Computed values

Q: What does r²SCAN give for yttrium gallium sulfide (Y5GaS4) [I4/m] (remark: metallic, and in good metals electrons carry most of the heat)?
A: The electronic heat conductivity λe at 300 K by the Wiedemann–Franz–Lorenz law is 28 W/mK, the B/G ratio is 1.53, the longitudinal speed of sound is 5.77 km/s, the transverse sound velocity is 3.41 km/s, the average sound velocity is 3.77 km/s, the TD is 400 K and the κ_min is 0.89 W/mK.

Task: estimate the r²SCAN result for intermetallic NbAl5 [P6322] (remark: metallic, and in good metals electrons carry most of the heat).
Answer: electronic heat conductivity λe at 300 K by the Wiedemann–Franz–Lorenz law 12 W/mK, B/G ratio 2.22, longitudinal speed of sound 6.93 km/s, transverse sound velocity 3.67 km/s, average sound velocity 4.11 km/s, TD 485 K and κ_min 1.2 W/mK

Q: What does r²SCAN give for trigonal barium disilicide (remark: metallic, and in good metals electrons carry most of the heat)?
A: The electronic heat conductivity λe at 300 K by the Wiedemann–Franz–Lorenz law is 23 W/mK, the B/G ratio is 1.31, the longitudinal speed of sound is 5.14 km/s, the transverse sound velocity is 3.16 km/s, the average sound velocity is 3.49 km/s, the TD is 353 K and the κ_min is 0.74 W/mK.
In experiments on BaSi2 (Pnma), the longitudinal speed of sound is 4.1 km/s (measured sound velocity) and the Debye temperature is 260 K.

Q: What does r²SCAN give for lanthanum ruthenium silicide (LaRuSi3) [I4mm] (remark: metallic, and in good metals electrons carry most of the heat)?
A: The electronic heat conductivity λe at 300 K by the Wiedemann–Franz–Lorenz law is 27 W/mK, the B/G ratio is 1.83, the longitudinal speed of sound is 5.91 km/s, the transverse sound velocity is 3.32 km/s, the average sound velocity is 3.70 km/s, the TD is 419 K and the κ_min is 1.0 W/mK.
Experiment gives LaRuSi3 (I4mm) a Debye temperature of 439 K (polycrystal, calorimetric, low-temperature specific heat).

Task: estimate the r2SCAN+rVV10 result for Y6ScSe8 [Fm-3m] (remark: metallic, and in good metals electrons carry most of the heat).
Answer: charge-carrier thermal conductivity LσT at 300 K calculated with r²SCAN 19 W/mK, B/G ratio 1.71, longitudinal speed of sound 5.00 km/s, transverse sound velocity 2.87 km/s, average sound velocity 3.18 km/s, TD 326 K and κ_min 0.70 W/mK

Task: estimate the r²SCAN result for intermetallic Zr2TiNi [P4mm] (remark: metallic, and in good metals electrons carry most of the heat).
Answer: PBEsol Wiedemann-Franz electronic thermal conductivity κel at 300 K 10 W/mK, B/G ratio 3.05, longitudinal speed of sound 5.05 km/s, transverse sound velocity 2.41 km/s, average sound velocity 2.71 km/s, TD 308 K and κ_min 0.80 W/mK

Task: estimate the r²SCAN result for intermetallic SrPd3Ag2 [P6/mmm] (remark: metallic, and in good metals electrons carry most of the heat).
Answer: electronic heat conductivity λe at 300 K by the Wiedemann–Franz–Lorenz law 65 W/mK, B/G ratio 2.30, longitudinal speed of sound 4.24 km/s, transverse sound velocity 2.22 km/s, average sound velocity 2.49 km/s, TD 275 K and κ_min 0.66 W/mK

Q: What does r²SCAN give for GeSi3Ti2 [Pmmn] (T = 300 K) (remark: metallic, and in good metals electrons carry most of the heat; the lattice part leaves out scattering by electrons, so may be too high)?
A: The electronic heat conductivity λe at 300 K by the Wiedemann–Franz–Lorenz law is 38 W/mK, the lattice contribution to the thermal conductivity is 19 W/mK, the isotopically pure lattice thermal conductivity is 21 W/mK, the κL at 100 nm grain size is 13 W/mK, the thermal diffusivity of the lattice is 7.8 mm²/s, the ρc_v is 2.46 MJ/(m³ K) and the mode-heat-capacity-weighted average anharmonic linewidth as a percentage of frequency is 0.63.

Q: What does r²SCAN give for barium gold indium silicide (BaAuIn2Si) [I4mm] (remark: metallic, and in good metals electrons carry most of the heat)?
A: The electronic heat conductivity λe at 300 K by the Wiedemann–Franz–Lorenz law is 33 W/mK, the B/G ratio is 2.10, the longitudinal speed of sound is 3.53 km/s, the transverse sound velocity is 1.91 km/s, the average sound velocity is 2.13 km/s, the TD is 216 K and the κ_min is 0.48 W/mK.

Task: estimate the r²SCAN result for hexagonal close-packed nickel (T = 300 K) (remark: metallic, and in good metals electrons carry most of the heat; the lattice part leaves out scattering by electrons, so may be too high).
Answer: PBEsol Wiedemann-Franz electronic thermal conductivity κel at 300 K 310 W/mK, lattice contribution to the thermal conductivity 20 W/mK, isotopically pure lattice thermal conductivity 23 W/mK, κL at 100 nm grain size 17 W/mK, thermal diffusivity of the lattice 5.6 mm²/s, ρc_v 3.63 MJ/(m³ K) and mode-heat-capacity-weighted average anharmonic linewidth as a percentage of frequency 0.98
Experimentally, Ni (Fm-3m) has a thermal conductivity of 90 W/(m K) (293 K).

Q: What does r²SCAN give for SrNiIn4 [Cmcm] (remark: metallic, and in good metals electrons carry most of the heat)?
A: The electronic heat conductivity λe at 300 K by the Wiedemann–Franz–Lorenz law is 43 W/mK, the B/G ratio is 1.79, the longitudinal speed of sound is 3.71 km/s, the transverse sound velocity is 2.10 km/s, the average sound velocity is 2.33 km/s, the TD is 242 K and the κ_min is 0.54 W/mK.

Q: What does r²SCAN give for γ-CuTi (remark: metallic, and in good metals electrons carry most of the heat)?
A: The electronic heat conductivity λe at 300 K by the Wiedemann–Franz–Lorenz law is 39 W/mK, the B/G ratio is 2.16, the longitudinal speed of sound is 5.98 km/s, the transverse sound velocity is 3.20 km/s, the average sound velocity is 3.57 km/s, the TD is 440 K and the κ_min is 1.2 W/mK.
When Cu0.5Ti0.5 (alloy, amorphous) is measured, the Debye temperature is 326 K (calorimetric, melt-spun ribbon, from low-temperature T^3 term, pulse calorimetry).